According to PBEsol on HSE06 bands+SOC, AlBP₂ (space group P4̄m2, #115) ((110) plane strained biaxially by -2.25%) has a directionally averaged electron mobility at 300 K of 630.6 cm²/(V s), a directionally averaged electron mobility in the plane of the applied strain at T = 300 K of 600.5 cm²/(V s), a mobility of electrons along the normal to the strained plane at T = 300 K of 690.9 cm²/(V s), a directionally averaged hole mobility at 300 K of 1063 cm²/(V s), a μp (∥ strained plane, avg., 300 K) of 1066 cm²/(V s) and a 300 K hole mobility in the direction normal to the strained plane of 1055 cm²/(V s).
At the r2SCAN+rVV10 level, a (001)-oriented surface of Y₂AsSe (space group P4/mmm, #123) shows a specific surface energy of 0.85 J/m^2.
According to PET-MAD-S 1.6 (machine-learned potential), B2 caesium bromide (remark: without LO-TO splitting) has a highest phonon wavenumber at q = 0 (without LO–TO splitting) of 70 cm-1. In experiments on it, the highest zone-centre phonon is 76.39 cm⁻¹ (measured phonon dispersion).
According to GLLB-SC, TlYS₂ (space group R3̄m, #166) has a calculated direct band gap of 3.779 eV.
According to DFT-r2SCAN, LiMgIn (space group P3m1, #156) has a density ρ of 3.91 g/cm3, an E_coh of 2.12 eV atom⁻¹ and a total density of states (TDOS) at EF of 0.246 per eV per atom.
At the DFT-PBE level, Ge₃As₄O₁₂ (space group P4̄3m, #215) shows an E_form of -1.29 eV atom⁻¹.
At the DFT-HSE06 level, ThPdSn (space group F4̄3m, #216) shows a calculated Eg of 0.54 eV.
According to HISS, orthorhombic tin difluoride has a calculated HISS band gap of 4.58 eV and a calculated HISS minimum direct gap minus fundamental gap of 0.71 eV.